## Na3Ce2TiS6 (C2/m)
DFT (r2SCAN) results
theoretical least direct gap: 0.25 eV

## cesium calcium tin fluoride Cs₂CaSnF₆ (Fm3̄m)
hybrid DFT (HSE06) results
theoretical least direct gap: 5.64 eV
theoretical band gap with spin-orbit coupling: 5.29 eV
theoretical least direct gap with spin-orbit coupling: 5.51 eV

## barium niobium oxide BaNb₂O₆ (C2/m)
hybrid DFT (HSE06) results
theoretical least direct gap: 5.14 eV
theoretical band gap with spin-orbit coupling: 4.99 eV
experiment: BaNb2O6 (C2221): band gap 3.84 eV (powder, diffuse reflectance), band gap 3.77 eV (powder, diffuse reflectance)

## SrAlTcO5 (C2/c)
hybrid DFT (HSE06) results
theoretical least direct gap: 1.27 eV